In4Si3GeO14 (R-3m) by DFT-PBEsol => formation energy per atom -2.12 eV atom⁻¹
HoNiGa$_{2}$ (Cmcm) by DFT-r2SCAN => formation energy per atom -0.71 eV atom⁻¹
Cu$_{3}$V$_{4}$S$_{8}$ (Cm) by DFT-r2SCAN => Cu-3d N(E$_{F}$) per eV per Cu atom 0.098, V-3d N(E$_{F}$) per eV per V atom 0.52, S-3p N(E$_{F}$) per eV per S atom 0.090
Ru$_{2}$OF$_{5}$ (P3$_{1}$21) by DFT-r2SCAN => shortest Ru–O distance 1.80 Å, shortest Ru–F distance 2.00 Å
VSe$_{5}$ (Cmcm) by r²SCAN+rVV10 => volume 23.9 Å³/atom
BaAg$_{2}$SnS$_{4}$ (I222) by DFT-r2SCAN => bulk elastic modulus 38 GPa
BeO (P42/mnm), +1.5% uniaxial strain along [100] by DFT-PBEsol => volume 7.2 Å³/atom; vs experiment: unstrained BeO (P42/mnm): volume = 6.97 Å³/atom (diffraction)
gallium nitride, C$_{N}$-H$_{i}$ pair by DFT-r2SCAN => E$_{bind}$ (positive = bound) for C$_{N}$ (q = -1) + H$_{i}$ (q = +1) -> (C$_{N}$–H$_{i}$) (q = 0) 1.25 eV
TiCu$_{2}$Zn$_{3}$ (P4/mmm) by DFT-r2SCAN => mean Ti Bader volume 12.1 Å^3, mean Cu Bader volume 12.8 Å^3, mean Zn Bader volume 14.3 Å^3
indium gallium zinc oxide (R3m) by DFT-r2SCAN => shear modulus G 63.5 GPa, elastic modulus (E) 170 GPa, Poisson's ratio σ 0.34, theoretical density 6.39 g/cc, modulus of hydrostatic compression 181 GPa, universal anisotropy factor A$_{U}$ 0.12; vs experiment: ZnInGaO4 (amorphous): density = 5.9 g/cm³ (film, X-ray reflectivity)
C$_{12}$H$_{17}$MnN$_{3}$ (P-1) by r²SCAN+rVV10 => energy above hull (E$_{hull}$) 163 meV/atom, atomization energy per atom 4.62 eV atom⁻¹, theoretical density 1.48 g/cc
Ba8Y3Pt4O18 (Pm-3m) by DFT-r2SCAN => J$_{s}$ 0.020 T, spin polarisation P(E$_{F}$) -96 %
C7H8CuIN2O (P-1) by r²SCAN+rVV10 shifted to the HSE06 gap => refractive index (589 nm, 46° from c) 1.82, index of refraction at 42° to the b-axis for a wavelength of 589 nm 2.05, refractive index for 589 nm light polarised at an angle of 50° to the a-axis 2.19
NaH$_{2}$N (P-42$_{1}$m), (001) in-plane biaxial strain of -1.5% by r²SCAN+D3(BJ) (remark: without LO-TO splitting) => top zone-centre optical mode 3390 cm-1; vs experiment: unstrained NaH2N (Fddd): highest zone-centre phonon = 3258 cm⁻¹ (powder, 295 K, Raman spectroscopy)
Cr3(PO4)2 (P-1) by r²SCAN+U => 3d orbital population per Cr atom (occupied states) 4.4, occupied Cr 3d band centre relative to the VBM -1.35 eV, 3p orbital population per P atom (occupied states) 1.1, occupied P 3p band centre relative to the VBM -7.32 eV, 2p orbital population per O atom (occupied states) 5.1, occupied O 2p band centre relative to the VBM -5.12 eV
In$_{3}$SnO$_{6}$ (Ibca) by r²SCAN, from the optical spectrum => conduction-electron plasma energy 3.02 eV